Simulation summary

## Bi1 Ca2 N1 Sr1 in #123, H interstitial, at the defect's most favorable μ limit
r2SCAN+rVV10 with HSE06 band edges results
remark: further charges may be stable
formation energy with Fermi level at valence band top (charge +1): -0.02 eV
formation energy with Fermi level at valence band top (charge -1): 1.49 eV

## titanite-type CaGe2O5 in C2/c, La on Ca's site, in the growth that favours it most
r2SCAN with HSE06 band edges results
formation energy with Fermi level at valence band top (charge +1): -2.76 eV
formation energy with Fermi level at valence band top (charge 0): 1.83 eV
formation energy with Fermi level at valence band top (charge -1): 6.82 eV

## Bi2 Si2 Zn1 in #1
r2SCAN+rVV10 results
density: 7.08 g/cm³
energy above competing phases: 69 meV/atom
cohesive energy: 3.21 eV/atom
states at Fermi level: 0.13 per eV per atom

## P21 HfZrO4(001) [ferroelectric hafnia (100)] on Fddd RuAl2(101)
r2SCAN+rVV10 with HSE06 band edges results
valence offset (film less substrate): -4.54 eV
conduction offset (film less substrate): 0.59 eV

## pyrite-type PdN₂ in #205, S atom occupying a N lattice site, 1/32 substitution
DFT-PBEsol results
remark: doubtful
substitution energy: 0.0 eV

## In5 Se8 in #216
DFT-HSE06 results
computed gap of one spin: 0.92 eV

## Ga4Te3Se3 in P1
r2SCAN+D3(BJ)-ATM results
formation energy: -0.5 eV per atom

## Ir3 Y5 in #9
DFT-r2SCAN results
density of states within about 0.4 eV of the Fermi level: 0.664 states/eV per atom

## C₁₆H₂₀BrN in #4
r2SCAN+rVV10 results
energy above hull: 151 meV/atom
cohesive energy: 4.72 eV/atom
density: 1.50 g/cm³

## BiTeSe in C2/m
r2SCAN+rVV10 results
rms displacement along one axis at 298 K (Bi): 0.141 Å
rms displacement along one axis at 298 K (Te): 0.127 Å
rms displacement along one axis at 298 K (Se): 0.126 Å

## Au3 Zn13 in #38
DFT-r2SCAN results
electrons per atom (filled shells, Au 5d): 9.8
band centre from the Fermi level (filled shells, Au 5d): -5.46 eV
electrons per atom (filled shells, Zn 3d): 10
band centre from the Fermi level (filled shells, Zn 3d): -7.98 eV

## half-Heusler ThRhSb, calculated at 600 K
r2SCAN+rVV10 results
cubic forces at classical thermal displacements percent of harmonic: 20
four phonon percent of heat carrying phonons scattering: 18
tunnelling percent of conductivity: 6

## Si₃₅.₂O₅₃.₈N₁₁ glass
r2SCAN+rVV10 results
remark: a learned potential made the glass; the cells have voids; this method failed its lab check; its conductivities tend to be low
Allen-Feldman thermal conductivity (100 K): 0.455 W/(m K)
Allen-Feldman thermal conductivity (150 K): 0.661 W/(m K)
Allen-Feldman thermal conductivity (200 K): 0.809 W/(m K)
Allen-Feldman thermal conductivity (250 K): 0.918 W/(m K)
Allen-Feldman thermal conductivity (400 K): 1.11 W/(m K)
Allen-Feldman thermal conductivity (500 K): 1.19 W/(m K)

## Ag1 Au1 Zn2 in #123
DFT-r2SCAN results
interband ε2 (3 eV): 6.3
interband ε2 (5 eV): 3.6

## Mg1 Mn3 Te4 in #115
r2SCAN+rVV10 and PBEsol+U results
largest longitudinal e: 0.08 C/m²
largest longitudinal d: 2.4 pC/N
largest shear d: 5.1 pC/N
size of hydrostatic d: 0.0 pC/N
largest longitudinal g: 31.8 mV m/N
largest thickness coupling k2: 0.1 %

## Bi1 In2 Sb3 Te9 in #8, 2D form, number of layers: 1
rVV10 results
surface ionization energy: 5.2 eV

## beta-CsBiS2 in P21/c
the study of doping limits (r2SCAN+rVV10, against HSE06's band edges) results
n-type doping limit below the conduction-band bottom: 0.49 eV

## Hf2 N3 W2 in #44, (010) biaxial strain, ε = -1%
DFT-r2SCAN results
longest distance from W to its first shell of neighbours: 2.295 Å
strain normal to the (010) plane: 0.482 %

## MgV2S4 in Pnnm
PET-OMat-S (machine-learned potential) results
remark: without LO-TO splitting
highest zone-center phonon frequency: 448 cm⁻¹

## Se in #12
BEEF-vdW results
remark: without LO-TO splitting
highest zone-center phonon frequency: 373 cm⁻¹
experimental value: Se (trigonal selenium, P3121): highest zone-centre phonon 237 cm⁻¹ (single crystal, A1, Raman)

## H7 Rb3 W1 in #42
DFT-r2SCAN results
energy above hull: 59 meV/atom
cohesive energy: 2.60 eV/atom
density: 4.06 g/cm³
formation energy with spin-orbit coupling: -0.183 eV/atom

## Al12 Pd1 Sc4 in #229
DFT-r2SCAN results
bulk modulus: 97 GPa

## La4 P1 Se3 in #139
r2SCAN+rVV10 results
bulk modulus: 77 GPa

## As3 La8 N1 Te4 in #166
r2SCAN+rVV10 results
interband ε2 (3 eV): 6.3
interband ε2 (5 eV): 8.9

## MgNiAu2O6 in C2/c
DFT-HSE06 results
computed gap of one spin: 3.21 eV

## Ca2 Pd1 Sn8 in #123
DFT-r2SCAN results
resistivity times mean free path along worst axis: 20.2 ×10⁻¹⁶ Ω m²

## ordered Mg₀.₅Zn₀.₅O in #166, O self-interstitial, at the defect's most favorable μ limit
r2SCAN with HSE06 band edges results
remark: further charges may be stable
formation energy with Fermi level in mid gap: 3.38 eV

## La1 Mo1 O5 in #14
DFT-r2SCAN results
elastic constant (C11): 81.6 GPa
elastic constant (C12): 58.1 GPa
elastic constant (C13): 34.7 GPa
elastic constant (C22): 101 GPa
elastic constant (C23): 19.6 GPa
elastic constant (C33): 86.4 GPa

## Os1 Ta1 Te4 in #31
Meep, on r2SCAN+rVV10 results
wire-grid extinction ratio at 248 nm: 34.6 dB
wire-grid transmittance at 248 nm: 45 %

## O2 Po1 in #225, F atom occupying an O lattice site, at the defect's most favorable μ limit
r2SCAN with HSE06 band edges results
formation energy with Fermi level in mid gap: -0.55 eV

## C₆H₄CuN₄O₂ in #19
r2SCAN+rVV10 results
volume: 11 Å³ per atom
experimental value: volume 11.33 Å³/atom (294 K, diffraction)

## As36 Co10 Fe2 Na3 in #147, H interstitial
DFT-r2SCAN results
binding energy of one added H atom: -1.01 eV
volume that one added H atom takes up: 4.8 Å³
change of the cell's net moment with one H atom added: 1.19 μB